Calculated properties

GaHfV (Imma, No. 74) by r2SCAN -> incompressibility 123 GPa
CrNbSe4S (P21/m) by r²SCAN+rVV10 -> elastic constant C11 60.1 GPa, elastic constant C12 29.8 GPa, elastic constant C13 17.1 GPa, elastic constant C22 113 GPa, elastic constant C23 23.3 GPa, elastic constant C33 110 GPa
HfOsSi (Ima2, No. 46) by r2SCAN -> V/N 15.6 Å^3/atom
AuRh3Zr2 (P-3m1, No. 164) by r2SCAN -> optical absorption per unit volume of a small spherical particle in water between 400 and 700 nm 11 μm²/μm³, optical absorption per unit volume of a small spherical particle in water between 700 and 1350 nm 4.6 μm²/μm³
KLu2NbO6 (P21/c, No. 14) by PBEsol -> ΔHf -2.95 eV/atom
Ni4O5Zn (Immm, No. 71) by r²SCAN+U -> percent expansion of the a axis for 1% volume expansion 0.33, axial strain εb (%) at a volume strain of 1% 0.33, Δc/c (%) per 1% ΔV/V 0.34
BaRh2Sn (R-3m, No. 166) by MACE-MPA-0 (machine-learned potential) -> lowest zone-centre optic mode frequency (negative when imaginary) 38.22 cm-1
L12 GeNi3, -4.5% biaxial strain in the (111) plane by PBEsol -> mean magnitude of the group velocity on the Fermi surface 1.659 10⁵ m/s, E_strain 69.57 meV/atom, mean in-plane stress σ∥ (positive = tensile) -24.94 GPa
ordered Ta0.5Nb0.5VO3 (R3, No. 146), substitutional Ti on the vanadium site (Ti_V) (site 1 of 2), 1 in 8 by PBEsol -> density of states within about 0.4 eV of the Fermi energy 0.469 states/eV per atom, electron spin polarization in an energy window around EF -15.04 %, total spin moment per cell 10.64 μ_B, highest spin moment of any atom 1.403 μ_B
Ba4SrO5 (I4/m) by r2SCAN -> elastic constant C11 134 GPa, elastic constant C12 51.3 GPa, elastic constant C13 47.9 GPa, elastic constant C33 136 GPa, elastic constant C44 36.8 GPa, elastic constant C66 39.8 GPa
inverse spinel nickel ferrite (Imma, No. 74) by PBE -> spin moment per Ni atom 1.39 μ_B, spin moment per Fe atom 3.53 μ_B [experiment: NiFe2O4 (inverse spinel, Fd-3m): ordered moment 2.22 μB (for Ni, octahedral B site, neutron diffraction), ordered moment 4.86 μB (for Fe, tetrahedral A site, neutron diffraction)]
Au4Sc2Si4Y (Immm, No. 71) by r2SCAN -> incompressibility 128 GPa
La3O6Y (Ia-3, No. 206), conduction-band electrons by r²SCAN with spin–orbit coupling -> thermoelectric power at 900 K and a carrier density of 1e+18 cm⁻³ -586 uV/K, thermoelectric power at 900 K and a carrier density of 1e+19 cm⁻³ -389 uV/K, thermoelectric power at 900 K and a carrier density of 1e+20 cm⁻³ -201 uV/K, thermoelectric power at 900 K and a carrier density of 1e+21 cm⁻³ -54 uV/K
Ca4O6Ru (R-3c, No. 167) by r2SCAN -> average net Bader charge per Ca atom 1.56 e, average net Bader charge per Ru atom 1.71 e, average net Bader charge per O atom -1.32 e
monoclinic hafnium oxide, vacancy–Sn complex (VO–SnHf) by HSE06 -> complex binding energy (Fermi level at the host's own trapped hole's level, energy cost of separating the pair) 0.32 eV, complex binding energy (Fermi energy at mid-gap, energy cost of separating the pair) 0.38 eV, complex binding energy (Fermi energy at the conduction band edge, energy cost of separating the pair) 0.92 eV, complex binding energy (neutral defects, energy cost of separating the pair) 1.99 eV
K2Sn2S5 (C2/c) by optB88-vdW -> V/N 26.6 Å^3/atom
barium titanium selenide (Pm-3m, No. 221) by PBEsol -> polycrystalline Poisson's ratio ν (Hill average) 0.311, polycrystalline P-wave velocity 4.337 km s⁻¹, polycrystalline transverse sound velocity 2.270 km s⁻¹, ΘD (elastic) 259.2 K
As3Ba2Ti (Cmcm, No. 63) by HSE06 -> largest absolute integrated magnetization in any Ti atomic sphere 0.21 μ_B
BaAu2SnS4 (C2221), at 300 K by r²SCAN+rVV10 -> frequency ω at which the normalized cumulative κL of 100 nm grains reaches 50% 34 cm-1, frequency ω at which the normalized cumulative κL of 100 nm grains reaches 90% 71 cm-1
CdZnSeS (R3m) by HSE06 -> calculated lowest direct bandgap 1.63 eV, bandgap calculated with spin–orbit coupling (SOC) 1.49 eV, calculated minimum vertical band gap in the presence of SOC 1.49 eV [experiment: Cd0.5Zn0.5S0.5Se0.5 (wurtzite, P63mc): band gap 2.43 eV (film, 300 K, optical transmission), band gap 2.45 eV (film, 300 K, optical transmission)]
Fe6Ga6Y (Immm, No. 71), (011) slab, terminated by a half layer of Fe, with 2 Ga beneath by r2SCAN -> WF 4.23 eV
Ag2GeS3 (Cmc21, No. 36) by HSE06 -> calculated lowest direct bandgap 1.82 eV [experiment: smallest direct gap 2.13 eV (powder, UV-vis diffuse reflectance)]
Al2O6W (P42/mnm, No. 136), (110) slab, terminated by O (out of 3 O), with 2 O (out of 3 O) and Al4W2O6 beneath by r2SCAN -> surface energy 1.02 J m-2
GaIr4La2P3 (P-4m2, No. 115), 193Ir Mössbauer spectroscopy by r2SCAN -> ⟨δ⟩ relative to Ir metal -0.20 mm/s